| Formula | Space group | Case | Theory | Remark | Result | measured |
|---|---|---|---|---|---|---|
| Zr2PdAl3 | #166 | -1.5% uniaxial strain along [1-100] | DFT-r2SCAN | - | min. optical phonon freq. at Γ (imag. as negative) 123.5 cm⁻¹ | - |
| ordered Mg0.75Cd0.25Te0.25S0.75 | #160 | -0.5% uniaxial strain along [11-20] | DFT-r2SCAN | - | min. optical phonon freq. at Γ (imag. as negative) 64.52 cm⁻¹; average high-frequency dielectric constant 4.548; n_∞ (orientational average) 2.133 | - |
| CsAg2RhF6 | #148 | - | PET-MAD-S 1.6+D3(BJ) (machine-learned potential) | - | min. optical phonon freq. at Γ (imag. as negative) 33.02 cm⁻¹ | - |
| zirconium nitride (ZrN) | #189 | +2.4% biaxial strain in the (0001) plane | DFT-HSE06 | - | min. optical phonon freq. at Γ (imag. as negative) 120.8 cm⁻¹ | - |
| chromium diarsenide (CrAs2) | #194 | - | DFT-HSE06 | - | min. optical phonon freq. at Γ (imag. as negative) 72.46 cm⁻¹ | - |
| hafnium trisulfide (HfS3) | #11 | +4.5% uniaxial strain along [010] | rVV10 | - | min. optical phonon freq. at Γ (imag. as negative) 68.03 cm⁻¹ | - |
| lithium metasilicate (Li2SiO3) | #36 | +3.6% uniaxial strain along [010], other dimensions held | DFT-PBEsol | - | min. optical phonon freq. at Γ (imag. as negative) 199.9 cm⁻¹; average high-frequency dielectric constant 2.698; n_∞ (orientational average) 1.643 | unstrained Li2SiO3 (Cmc21): refractive index = 1.604 (greatest principal value) |
| LuScAl4S8 | #12 | - | DFT-PBEsol | - | min. optical phonon freq. at Γ (imag. as negative) 82.20 cm⁻¹ | - |
| ordered In0.8Ga0.2As | #44 | -3% uniaxial strain along [100] | DFT-PBEsol | - | min. optical phonon freq. at Γ (imag. as negative) 42.64 cm⁻¹ | - |
| Ag2CdGeSe2Te2 | C2 | - | SevenNet-0 (machine-learned potential) | - | min. optical phonon freq. at Γ (imag. as negative) 24.89 cm⁻¹ | - |
| CrRh | #166 | - | MACE-MPA-0 (machine-learned potential) | not the ground state | min. optical phonon freq. at Γ (imag. as negative) 93.89 cm⁻¹ | - |
| Sn2Te5 | #12 | - | PET-MAD-S 1.6 (machine-learned potential) | - | min. optical phonon freq. at Γ (imag. as negative) 25.09 cm⁻¹ | - |
| ordered KAl0.5In0.5Te2 | #121 | - | DFT-HSE06 | - | min. optical phonon freq. at Γ (imag. as negative) 57.60 cm⁻¹ | - |
| ruthenium (Ru) | - | - | PET-OMAD-S (machine-learned potential) | - | min. optical phonon freq. at Γ (imag. as negative) 208.1 cm⁻¹ | - |
| TaNb5AsBi5 | #44 | - | MACE-MPA-0 (machine-learned potential) | - | min. optical phonon freq. at Γ (imag. as negative) 22.17 cm⁻¹ | - |
| Y2Sc2AlN5 | R3m | +1% uniaxial strain along [1-100] | DFT-PBEsol | - | min. optical phonon freq. at Γ (imag. as negative) 102.3 cm⁻¹ | - |
| SrFeO6I | P312 | - | PET-OMat-S (machine-learned potential) | not the ground state | min. optical phonon freq. at Γ (imag. as negative) 114.2 cm⁻¹ | - |
| NbTaMo4 | Cmmm | - | DFT-r2SCAN | - | min. optical phonon freq. at Γ (imag. as negative) 162.4 cm⁻¹ | - |
| AlB3N3Sb | #160 | - | DFT-r2SCAN | - | min. optical phonon freq. at Γ (imag. as negative) -50.93 cm⁻¹ | - |
| Nb2AlSb3 | P-4m2 | - | DFT-PBEsol | - | min. optical phonon freq. at Γ (imag. as negative) 95.73 cm⁻¹ | - |
| W2MoPt | #47 | - | MACE-MPA-0 (machine-learned potential) | - | min. optical phonon freq. at Γ (imag. as negative) -36.80 cm⁻¹ | - |
| YTlGeCl6 | #149 | on the lattice of YTlGeBr6 | DFT-PBEsol | - | min. optical phonon freq. at Γ (imag. as negative) -32.68 cm⁻¹; average high-frequency dielectric constant 3.333; n_∞ (orientational average) 1.825; signed birefringence (n_ε − n_ω) -0.144 | - |
| Sr2PdPt | #160 | on the lattice of Sr2PdCu | DFT-r2SCAN | - | min. optical phonon freq. at Γ (imag. as negative) 77.53 cm⁻¹ | - |
| BaGa2Se2Te2 | #66 | - | DFT-HSE06 | - | min. optical phonon freq. at Γ (imag. as negative) 30.70 cm⁻¹ | - |
| PMCA CZTS | - | -1.2% biaxial strain in the (001) plane | DFT-PBEsol | - | min. optical phonon freq. at Γ (imag. as negative) 66.38 cm⁻¹ | - |
| NaCd2AlTe4 | #121 | - | DFT-PBEsol | - | min. optical phonon freq. at Γ (imag. as negative) 29.68 cm⁻¹ | - |
| C13H10N4S5 | #5 | at 2 GPa | rVV10 | - | min. optical phonon freq. at Γ (imag. as negative) -34.17 cm⁻¹ | - |
| Cd5MgS4Te2 | P3m1 | - | DFT-PBEsol | - | min. optical phonon freq. at Γ (imag. as negative) 20.07 cm⁻¹ | - |
| Cd6SSeTe4 | P3m1 | - | Stillinger-Weber (force field) | - | min. optical phonon freq. at Γ (imag. as negative) 27.95 cm⁻¹ | - |
| InCoCu2Sn8 | #139 | - | MACE-MPA-0 (machine-learned potential) | - | min. optical phonon freq. at Γ (imag. as negative) 39.67 cm⁻¹ | - |
| RhPtGe | F-43m | - | optB86b-vdW | - | min. optical phonon freq. at Γ (imag. as negative) 182.2 cm⁻¹ | - |
| kesterite-type CZTSe | - | -1% biaxial strain in the (001) plane | DFT-PBEsol | - | min. optical phonon freq. at Γ (imag. as negative) 58.76 cm⁻¹; direction-averaged lattice contribution to the thermal conductivity at 300 K 7.690 W/m·K; lattice thermal conductivity perpendicular to the c axis at 300 K 7.662 W/m·K; c-axis component of the lattice thermal conductivity tensor at 300 K 7.745 W/m·K; lattice thermal conductivity (κ_xx + κ_yy + κ_zz)/3 at 300 K with one isotope per element 7.806 W/m·K | Cu2ZnSnSe4 (I-4): thermal conductivity = 3.75 W/(m K) (at slightly above 300 K, on a pressed powder); unstrained Cu2ZnSnSe4 (I-4): thermal conductivity = 3.2 W/(m K) |